Simulation summary

With r2SCAN+rVV10, we obtain for AuAsTe (Cm) a formation energy from the elements of 0.0 eV per atom.
With r²SCAN, we obtain for the Zr-Hf-Ti-V compound Zr4Hf5Ti3V4 (I4mm) (remark: doubtful: it includes the strain energy of another functional's geometry) a formation energy from the elements of 0.2 eV per atom.
Calculations on BaMn2Am2O7 (I4/mmm) with r2SCAN+U yield a formation energy from the elements of -2.8 eV per atom.
With r²SCAN, we obtain for Hf4Ge2N3 (P-3m1) a formation energy from the elements of -1.3 eV per atom.
With HSE, we obtain for the Nb-V-Cr-Co compound Nb3VCr2Co2 (Cmmm) (remark: doubtful: it includes the strain energy of another functional's geometry) a formation energy from the elements of 0.3 eV per atom.
With LDA, we obtain for the Ti-Rh-Mn-Co compound Ti3RhMnCo (I4/mmm) (remark: doubtful: it includes the strain energy of another functional's geometry) a formation energy from the elements of -0.6 eV per atom.
With GGA-PBEsol, we obtain for BaAs2Sb (C2/m) a formation energy from the elements of -0.6 eV per atom.
Calculations on Sc2FeRuCo4C2 (I4/mmm) with GGA-PBEsol yield a formation energy from the elements of -0.3 eV per atom.
Calculations on L12 LaPd3 with HSEsol yield a formation energy from the elements of -1.0 eV per atom.
Calculations on Ag4Sn3Se8 (silver tin selenide) (R-3m) with r2SCAN+rVV10 yield a formation energy from the elements of -0.3 eV per atom.
With optB86b-vdW, we obtain for the Zn-Rh-Ni compound Zn4RhNi (I4/mmm) a formation energy from the elements of -0.2 eV per atom.
With GGA-PBEsol, we obtain for TiV2Al (I4/mmm) a formation energy from the elements of -0.1 eV per atom.
With MACE-MPA-0 (machine-learned potential), we obtain for Ba3TaS6 (barium tantalum sulfide) (C2/m) a formation energy from the elements of -1.5 eV per atom.
Calculations on the Fe-Co-Ga compound FeCo5Ga2 (P4/mmm) with r2SCAN+rVV10 yield a formation energy from the elements of -0.2 eV per atom.
With r²SCAN, we obtain for the Li-Nb-Zn compound LiNbZn6 (Fm-3m) a formation energy from the elements of -0.2 eV per atom.
Calculations on Ag3Cd2PO6 (C2/m) with MACE-MPA-0 (machine-learned potential) yield a formation energy from the elements of -1.1 eV per atom.
With vdW-DF3-opt1, we obtain for the Sr-Zn-Au compound Sr4ZnAu (P4/mmm) a formation energy from the elements of -0.3 eV per atom.
With GAM, we obtain for Ga3AlNP3 (Amm2) a formation energy from the elements of -0.1 eV per atom.
Calculations on Ta3Ru4Ge (tantalum ruthenium germanide) (Pmmm) with r²SCAN yield a formation energy from the elements of -0.4 eV per atom.
With HSE, we obtain for YInO3 (yttrium indium oxide) (R3c) a formation energy from the elements of -2.6 eV per atom.
Calculations on CaAgSeBr (R-3m) with r2SCAN+rVV10 yield a formation energy from the elements of -1.6 eV per atom.
Calculations on MoMnInC (molybdenum manganese indium carbide) (P-3m1) with r²SCAN yield a formation energy from the elements of 0.0 eV per atom.
Calculations on the Hf-Zr-Mo-Pt compound HfZrMoPt (P4mm) with r²SCAN yield a formation energy from the elements of -0.6 eV per atom.
In experiments on HfRh (Pm-3m), the formation enthalpy is -191.6 kJ/mol (experimental value quoted from Topor and Kleppa). Calculations on the Hf-Rh compound HfRh (Immm) with r²SCAN yield a formation energy from the elements of -0.9 eV per atom.